Computed values

Q: What does r2SCAN give for rhombohedral strontium tungsten sulfide SrW6S8 (R-3, no. 148)?
A: The formation energy per atom is -0.83 eV atom⁻¹.

Q: What does r2SCAN give for orthorhombic perovskite SrZrO3 (Pnma, no. 62)?
A: The formation energy per atom is -3.60 eV atom⁻¹.
When it is measured, the formation enthalpy is -3.664 eV/atom (orthorhombic perovskite, powder, 298.15 K, emf third-law analysis combined with binary oxide data).

Q: What does revPBE give for orthorhombic barium gadolinium indium selenide Ba2GdInSe5 (Cmc2_1, no. 36)?
A: The formation energy per atom is -1.61 eV atom⁻¹.

Q: What does r2SCAN give for Ca3RhGe3 (Cmcm)?
A: The formation energy per atom is -0.73 eV atom⁻¹.

Q: What does PET-MAD (a learned potential that was trained on r2SCAN), at its own relaxed structure and not DFT's give for monoclinic tantalum chloride TaCl5 (C2/m, no. 12)?
A: The formation energy per atom is -1.59 eV atom⁻¹.
As measured, TaCl5 (C2/m) has a formation enthalpy of -859 kJ/mol (monoclinic, 298 K).

Q: What does r2SCAN give for 4H-ZnS?
A: The formation energy per atom is -0.98 eV atom⁻¹.
Experiment gives ZnS (sphalerite, F-43m) a formation enthalpy of -202.9 kJ/mol (298 K).

Q: What does r2SCAN+rVV10 give for C4H7NO5 (P212121)?
A: The formation energy per atom is -0.73 eV atom⁻¹.

Task: estimate the r2SCAN result for cubic intermetallic MnNiRhIn (F-43m, no. 216).
Answer: formation energy per atom -0.37 eV atom⁻¹